DFT results

We ran r2SCAN+D3 on monoclinic Nb1 Se3 in No. 11 and found that its second-order elastic constant C33 is 94.6 GPa, its second-order elastic constant C44 is 33.8 GPa and its second-order elastic constant C66 is 19.3 GPa. We ran PBEsol on Cd2SeTe in P3m1 and found that its second-order elastic constant C33 is 75.98 GPa, its second-order elastic constant C44 is 11.78 GPa, its Poisson's ratio νH in the Hill approximation is 0.361, its longitudinal wave speed cL in a polycrystal is 3.356 km/s, its isotropic aggregate VS is 1.567 km/s and its Debye temperature from elastic constants is 166.9 K. When rhombohedral In1 Mg3 Pd3 in No. 166 is calculated with PBEsol, the second-order elastic constant C33 is 139.1 GPa, the second-order elastic constant C44 is 23.70 GPa, the Poisson's ratio νH in the Hill approximation is 0.363, the longitudinal wave speed cL in a polycrystal is 4.424 km/s, the isotropic aggregate VS is 2.050 km/s and the Debye temperature from elastic constants is 262.7 K. We ran optB88-vdW on α-NiS and found that its second-order elastic constant C33 is 206 GPa, its second-order elastic constant C44 is 6.3 GPa and its second-order elastic constant C66 is 16.5 GPa. In experiments on AlN (P63mc), the C33 is 390 GPa, the C44 is 125 GPa (wurtzite, 298 K) and the C66 is 131 GPa (single crystal, ultrasonic pulse-echo). When wurtzite AlN in No. 186 is calculated with vdW-DF3-opt2, the second-order elastic constant C33 is 362 GPa, the second-order elastic constant C44 is 113 GPa and the second-order elastic constant C66 is 125 GPa. Measurements on InSb (F-43m) find a C44 of 30.2 GPa (single crystal, 300 K). When zinc-blende InSb in F-43m is calculated with PBE, the second-order elastic constant C33 is 54.1 GPa, the second-order elastic constant C44 is 25.6 GPa and the second-order elastic constant C66 is 25.6 GPa. When hexagonal As1 Cd1 Fr1 in No. 187 is calculated with r²SCAN, the second-order elastic constant C33 is 39.23 GPa, the second-order elastic constant C44 is 10.62 GPa, the Poisson's ratio νH in the Hill approximation is 0.253, the longitudinal wave speed cL in a polycrystal is 2.797 km/s, the isotropic aggregate VS is 1.607 km/s and the Debye temperature from elastic constants is 160.5 K. When tetragonal In1 Li1 O2 in No. 122 is calculated with PBEsol, the second-order elastic constant C33 is 116.3 GPa, the second-order elastic constant C44 is 44.71 GPa, the highest Γ-point phonon frequency of the simulation cell is 592.7 cm⁻¹ and the Poisson's ratio νH in the Hill approximation is 0.361. When tetragonal Ga2 N1 Ni1 Pt1 in No. 123 (at 10 gigapascals) is calculated with PBEsol, the second-order elastic constant C33 is 443.7 GPa, the second-order elastic constant C44 is 9.94 GPa and the Poisson's ratio νH in the Hill approximation is 0.431. When tetragonal Au1 Ga2 La1 Zn1 in No. 119 is calculated with PBEsol, the second-order elastic constant C33 is 143.9 GPa, the second-order elastic constant C44 is 45.89 GPa, the direction-averaged Drude plasma frequency is 5.395 eV, the free-carrier plasma energy in the ab plane is 5.119 eV, the ωp ∥ c is 5.907 eV and the orientation-averaged ρλ product is 13.87 10⁻¹⁶ Ω m². When tetragonal O2 Si1 Sn1 Sr6 in No. 123 (at the lattice parameters of Ca6SnSiO2) is calculated with r²SCAN, the second-order elastic constant C33 is 218.9 GPa, the second-order elastic constant C44 is 53.91 GPa, the Poisson's ratio νH in the Hill approximation is 0.260, the longitudinal wave speed cL in a polycrystal is 6.029 km/s, the isotropic aggregate VS is 3.432 km/s and the Debye temperature from elastic constants is 407.4 K. Experimentally, Mg(OH)2 (P-3m1) has a C33 of 46.3 GPa (brucite, trigonal, single crystal, 300 K, Brillouin scattering) and a C44 of 21.7 GPa (brucite, trigonal, single crystal, 300 K, Brillouin scattering). When brucite Mg(OH)2 is calculated with optB86b-vdW, the second-order elastic constant C33 is 65.3 GPa, the second-order elastic constant C44 is 27.3 GPa and the second-order elastic constant C66 is 57.8 GPa. We ran PBEsol on tetragonal Ir6 Nb1 Ti1 in No. 123 and found that its second-order elastic constant C33 is 529.9 GPa, its second-order elastic constant C44 is 265.1 GPa, its Poisson's ratio νH in the Hill approximation is 0.243, its longitudinal wave speed cL in a polycrystal is 5.729 km/s, its isotropic aggregate VS is 3.340 km/s and its Debye temperature from elastic constants is 453.9 K. We ran r²SCAN on cristobalite-type BPO4 (at 8 gigapascals) and found that its second-order elastic constant C33 is 226.1 GPa, its second-order elastic constant C44 is 93.79 GPa, its Poisson's ratio νH in the Hill approximation is 0.192, its longitudinal wave speed cL in a polycrystal is 7.842 km/s, its isotropic aggregate VS is 4.842 km/s and its Debye temperature from elastic constants is 753.2 K. When rhombohedral Ag4 Al1 in No. 166 is calculated with r²SCAN, the second-order elastic constant C33 is 170.8 GPa, the second-order elastic constant C44 is 27.67 GPa, the Poisson's ratio νH in the Hill approximation is 0.365, the longitudinal wave speed cL in a polycrystal is 4.014 km/s, the isotropic aggregate VS is 1.848 km/s and the Debye temperature from elastic constants is 241.5 K. We ran LDA on trigonal Br2 Cl1 Cs3 in No. 164 and found that its second-order elastic constant C33 is 21.31 GPa, its second-order elastic constant C44 is 13.80 GPa, its Poisson's ratio νH in the Hill approximation is 0.327, its longitudinal wave speed cL in a polycrystal is 2.600 km/s, its isotropic aggregate VS is 1.320 km/s and its Debye temperature from elastic constants is 127.0 K.